DFT results

Q: What does r2SCAN+rVV10 give for C<sub>12</sub>H<sub>12</sub>Cl<sub>2</sub>CuN<sub>8</sub>O<sub>8</sub> [C2/m]?
A: The formation energy from the elements is -0.11 eV per atom.

Task: estimate the r2SCAN+D3(BJ)-ATM+SOC result for the (11-20) surface of SrTiO3 [R-3] (10.7 Å film).
Answer: calculated lowest direct band-gap energy E<sub>dir</sub> 3.969 eV
When bulk SrTiO3 (perovskite, Pm-3m) is measured, the smallest direct gap is 3.75 eV (ellipsometry).

Q: What does r2SCAN with HSE06 band edges give for aluminum substituting for tin (Al<sub>Sn</sub>) in SnMgAg<sub>2</sub>S<sub>4</sub> [I-4]?
A: The unpaired-spin count for q = 0 is 1 and the unpaired-spin count for q = -1 is 0.00.

Task: estimate the DFT (r2SCAN) result for PdRuZr<sub>2</sub>Sb<sub>2</sub> [I-42d] (remark: signs depend on the cell's orientation).
Answer: NLO coefficient d14 37.7 pm/V